crystal & symmetry & system & functional & remark & result & lab value \\
\hline
intermetallic TiW$_{2}$Al$_{2}$ & P4/mbm & - & HSE & - & density of states within about 0.2 eV of the Fermi level 0.204 states/eV per atom & - \\
HfInN$_{2}$ (hafnium indium nitride) & P4/mmm & - & LDA & - & volume 12.1 Å³/atom & - \\
Ni2Sc2O7 & Fd-3m & (110) surface, ending in half a plane of O over half a plane of NiSc, half a plane of O and NiScO3 & r2SCAN+U & - & surface energy 1.71 J/m2 & - \\
Fd-3m ZnGa2O4(110) on Pn-3m Cu2O(110) & - & - & r2SCAN+rVV10 with HSE06 band edges & - & valence offset (film less substrate) -3.19 eV; conduction offset (film less substrate) -0.728 eV & - \\
Li$_{4}$CrOsO$_{6}$ (lithium chromium osmium oxide) & C2 & - & r2SCAN+U & - & net moment 0.00 μB/atom & - \\
intermetallic Ru$_{4}$Pt$_{3}$ & I4/mmm & - & r²SCAN & - & states at Fermi level with spin-orbit coupling 0.77 per eV per atom; cohesive energy with spin-orbit coupling 5.72 eV/atom & - \\
intermetallic BaPd & Cmcm & - & r²SCAN & - & plasma energy (a) 1.3 eV; plasma energy (b) 1.4 eV; plasma energy (c) 2.0 eV & - \\
dizinc titanate & Imma & (110) facet, outermost layer a half layer of Zn, subsurface ZnTiO$_{4}$ & r²SCAN & - & outer atoms move out from slab middle (Zn) -0.74 Å & - \\
intermetallic BaAg$_{4}$Ga$_{2}$ & Cmmm & - & r²SCAN & - & shear modulus 24.5 GPa; Young's modulus 64.8 GPa; Poisson ratio 0.32; density 7.73 g/cm³; hydrostatic bulk modulus 61.3 GPa; universal anisotropy index 1.8 & - \\
potassium tetrafluoroaurate(III) & I4/mcm & holes & r2SCAN + SOC & The holes are so heavy that they may hop rather than move in bands, which the calculation assumes & highest power factor over relaxation time (300 K) 14 ×10¹⁰ W/(m K² s); highest power factor over relaxation time (600 K) 12 ×10¹⁰ W/(m K² s); highest power factor over relaxation time (900 K) 9.1 ×10¹⁰ W/(m K² s) & - \\
perovskite terbium scandate & - & r2SCAN-optimized structure & r2SCANh & 4f levels left out & theoretical least direct gap 6.03 eV & TbScO3 (Pnma): band gap = 5.61 eV (film, ellipsometry) \\
intermetallic Ta$_{2}$MnFe & Fm-3m & - & r2SCAN + SOC & - & orbital moments (spins along c, Fe) 0.038 μB; orbital moments (spins along a, Mn) -0.004 μB; orbital moments (spins along a, Fe) 0.038 μB & - \\
Sc$_{4}$OsCl$_{4}$ (scandium osmium chloride) & C2/c & - & HSE06 + SOC & - & undoped Seebeck coefficient with scattering by density of states (600 K) 850 μV/K; undoped Seebeck coefficient with scattering by density of states (900 K) 651 μV/K & - \\
EuSnTeO6 & P312 & - & r²SCAN & - & field gradient Vzz (Eu) -5.58 ×10²¹ V/m²; field gradient's asymmetry (Eu) 0.08; quadrupole coupling size (Eu) 122 MHz; highest NQR line (Eu) 36.5 MHz; field gradient Vzz (Sn) 5.89 ×10²¹ V/m²; field gradient's asymmetry (Sn) 0.00 & - \\
In5 N3 P2 & R3m & - & r²SCAN & - & lattice constant a 3.767 Å; lattice constant c 47.02 Å; density 5.844 g/cm³; mean distance to the nearest neighbour 2.261 Å & - \\
CaMg$_{2}$Sb$_{2}$ (calcium magnesium antimonide) & P-3m1 & - & r2SCAN + SOC & The undoped crystal's own electrons and holes change the coefficient by 10 μV/K or more up to 10¹⁸ per cm³ at 900 K, and the second set's often at heavier doping and lower temperature too. Those values hang on the gap, and on giving electrons and holes the same relaxation time. r2SCAN usually makes a gap too narrow. HSE06 gives these bands a gap of 1.14 eV & undoped conductivity over relaxation time (600 K) 0.00038 ×10¹⁸ per Ω m s; undoped conductivity over relaxation time (900 K) 0.018 ×10¹⁸ per Ω m s & - \\
Bi1 Cs1 Ge1 S4 & P2$_{1}$/c & - & vdW-DF-cx & - & lattice constant a 6.516 Å; lattice constant b 6.794 Å; lattice constant c 18.922 Å; cell angle β 111.42 degrees & - \\
AuTiF6 & C2/m & - & r2SCAN+U+rVV10 & - & exfoliation energy 20.2 meV/Å²; exfoliation energy 74 meV/atom; exfoliation energy without relaxing the layer 27.1 meV/Å² & - \\
Ba$_{2}$PdH$_{4}$ (barium palladium hydride) & Pnma & holes & HSE06 + SOC & - & highest power factor over relaxation time (300 K) 15 ×10¹⁰ W/(m K² s); highest power factor over relaxation time (600 K) 25 ×10¹⁰ W/(m K² s); highest power factor over relaxation time (900 K) 29 ×10¹⁰ W/(m K² s) & - \\
LaAuSi (lanthanum gold silicide) & P-6m2 & - & r²SCAN & - & mean Bader charge (La) 1.65 e; mean Bader charge (Au) -1.36 e; mean Bader charge (Si) -0.29 e & - \\
ScF3 & P6/mmm & - & r²SCAN & - & static permittivity 6.6 & - \\
intermetallic La$_{2}$Zn$_{5}$Al$_{3}$ & Ibam & - & r²SCAN & - & elastic constant (C11) 122 GPa; elastic constant (C12) 56.8 GPa; elastic constant (C13) 55.6 GPa; elastic constant (C22) 133 GPa; elastic constant (C23) 43.0 GPa; elastic constant (C33) 133 GPa & - \\
intermetallic Sc$_{2}$ZrCo & P4/mmm & - & r²SCAN & - & field gradient Vzz (Sc) 0.60 ×10²¹ V/m²; field gradient's asymmetry (Sc) 0.00; quadrupole coupling size (Sc) 3.21 MHz; highest NQR line (Sc) 0.688 MHz; field gradient Vzz (Zr) 0.12 ×10²¹ V/m²; field gradient's asymmetry (Zr) 0.00 & - \\
dimagnesium silicide & Fm-3m & Zn-for-Mg substitution, at the defect's most favorable μ limit & r2SCAN with HSE06 band edges & - & formation energy with Fermi level at valence band top (charge 0) 0.46 eV & - \\
Ba$_{2}$SnS$_{4}$ (barium tin sulfide) & P2$_{1}$/c & (010) facet, outermost layer S, subsurface S, from the bulk band edges & HSE & - & surface electron affinity 3.30 eV & - \\
CaHoCuS$_{3}$ (calcium holmium copper sulfide) & Cmcm & - & r2SCAN shifted to the HSE06 gap & 4f levels left out & theoretical onset above band gap 0.72 eV; onset of direct absorption at 10 per μm 3.99 eV; direct absorption at 589 nm 0.00 per μm; efficiency of an ideal solar cell 0.5 μm thick by direct absorption 6.1 % & - \\
amorphous copper-silicon alloy (66 at.% Cu and 34 at.% Si) & - & - & r²SCAN & a learned potential made the glass; some cells are partly ordered; this method failed its lab check & total thermal conductivity (600 K) 12.1 W/(m K) & - \\
Bi1 Ca4 O13 P3 & P2$_{1}$/m & - & r²SCAN & - & field gradient Vzz (Bi) -89.8 ×10²¹ V/m²; field gradient's asymmetry (Bi) 0.05; quadrupole coupling size (Bi) 917 MHz; highest NQR line (Bi) 153 MHz & - \\
Mg2 N3 P1 & Cmc2$_{1}$ & Cu-for-Mg substitution & r2SCAN with HSE06 band edges & - & unpaired electrons (charge +1) 0.00; unpaired electrons (charge 0) 1; unpaired electrons (charge -1) 0.00 & - \\
Cr3Ir & Pm-3n & - & optB86b-vdW & - & energy of formation -0.07 eV/atom & - \\
Ag2 Ga1 S4 Sb1 & Pmn2$_{1}$ & - & r²SCAN & - & vibrational free energy (50 K) 30 meV/atom; vibrational free energy (100 K) 24 meV/atom; vibrational free energy (200 K) 1 meV/atom; vibrational free energy (298 K) -33 meV/atom; vibrational free energy (600 K) -179 meV/atom; vibrational free energy (1000 K) -431 meV/atom & - \\
CoTaTe$_{2}$ (cobalt tantalum telluride) & P2$_{1}$/c & - & r2SCAN+rVV10 & - & shear modulus 19.3 GPa; Young's modulus 49.9 GPa; Poisson ratio 0.29; density 9.00 g/cm³; hydrostatic bulk modulus 33.3 GPa; universal anisotropy index 22 & - \\